Calculated properties

HSE06+D3(BJ) gives C$_5$H$_5$N$_3$O in P$\bar{1}$, No. 2 (under 8 GPa) a cell volume per atom of 7.3 Å3/atom. Experiment gives C5H5N3O (P-1) at ambient pressure a volume of 9.55 Å³/atom (10 K, diffraction).
r2SCAN+rVV10 predicts that Hf$_4$FeSi in P4/mcc, No. 124 has a cell volume per atom of 18.3 Å3/atom.
PBEsol gives YCoMn in Pmma, No. 51 a cell volume per atom of 16.8 Å3/atom.
r2SCAN gives Ba$_3$Sn$_3$N$_4$ in C2, No. 5 (ISPIN = 1) a cell volume per atom of 24.1 Å3/atom.
PBEsol gives PbZn3Se3Te in Imm2 a cell volume per atom of 26.0 Å3/atom.
r2SCAN+SOC gives YPt3B2 in P6/mmm a cell volume per atom of 14.0 Å3/atom.
r2SCAN+rVV10 gives Sb4O5Br2 in P21/c a cell volume per atom of 20.5 Å3/atom. In the lab, Sb4O5Br2 (P21/c) shows a volume of 20.61 Å³/atom (293 K, diffraction).
r2SCAN+U gives rubidium hexafluorouranate(IV) in Cmcm, No. 63 a cell volume per atom of 17.7 Å3/atom. Experiment gives it a volume of 17.70 Å³/atom (diffraction).
r2SCAN gives BaGeB2Se6 in P1 a cell volume per atom of 23.4 Å3/atom.
AM05 predicts that K2CdSnBr6 in R3 has a cell volume per atom of 34.6 Å3/atom.
PET-OMat-S (machine-learned potential) gives nickel disulfide in Pnnm, No. 58 a cell volume per atom of 15.1 Å3/atom. Experiment gives NiS2 (Pa-3) a volume of 15.33 Å³/atom (diffraction).
TM gives LaBi in P4/mmm (at 3 GPa) a cell volume per atom of 29.8 Å3/atom.
r2SCAN gives Zr$_4$Ti$_4$Re in R3, No. 146 a cell volume per atom of 19.6 Å3/atom.
r2SCAN predicts that Sr3Au2In7 in R-3m has a cell volume per atom of 26.7 Å3/atom.
PET-OMat-S (machine-learned potential) gives Co$_4$Ga$_3$Ge in P4/mmm, No. 123 (+0.5% [110] uniaxial strain) a cell volume per atom of 12.1 Å3/atom.
r2SCAN predicts that RhNi$_3$ in P6$_3$/mmc, No. 194 has a cell volume per atom of 11.5 Å3/atom.
r2SCAN predicts that FeCo$_4$Ga$_3$ in R$\bar{3}$m, No. 166 has a cell volume per atom of 11.7 Å3/atom.
PBEsol gives Sr$_2$Pt$_3$Zn$_6$ in P$\bar{6}$2m, No. 189 a cell volume per atom of 19.2 Å3/atom.
r2SCAN gives V$_2$CrIrN in P4/mmm, No. 123 a cell volume per atom of 11.8 Å3/atom.
PBEsol predicts that V$_5$Co$_6$Si in Cmmm, No. 65 has a cell volume per atom of 11.5 Å3/atom.
r2SCAN gives Sm7Rh3 in P63mc a cell volume per atom of 27.1 Å3/atom.
HISS predicts that Lu$_2$SnSe in R$\bar{3}$m, No. 166 has a cell volume per atom of 26.0 Å3/atom.
r2SCAN gives SrCa$_2$Mg in P4mm, No. 99 a cell volume per atom of 40.4 Å3/atom.
r2SCAN predicts that Eu$_3$YV$_4$O$_{16}$ in C222, No. 21 has a cell volume per atom of 13.8 Å3/atom.
r2SCAN predicts that Ca$_2$ZnSb$_2$ in C2/m, No. 12 ((010)-plane biaxial strain: -1%) has a cell volume per atom of 27.0 Å3/atom.
r2SCAN+rVV10 gives ScPoAt in Pmmn, No. 59 a cell volume per atom of 36.1 Å3/atom.
LDA predicts that Cs2NaInCl6 in Fm-3m has a cell volume per atom of 27.2 Å3/atom.
PET-OMat-S+D3(BJ) (machine-learned potential) predicts that Sc$_2$S$_2$Se in R$\bar{3}$m, No. 166 has a cell volume per atom of 21.7 Å3/atom.
HSE06 predicts that CoAsTe in P2$_1$3, No. 198 has a cell volume per atom of 17.7 Å3/atom.
r2SCAN+rVV10 predicts that NbSeF$_2$ in P4/nmm, No. 129 has a cell volume per atom of 19.7 Å3/atom.
PET-OMAD-S (machine-learned potential) gives MgHg7Te8 in I-42m a cell volume per atom of 34.5 Å3/atom.
r2SCAN+U predicts that MnFe7(PO4)8 in Pm has a cell volume per atom of 11.5 Å3/atom.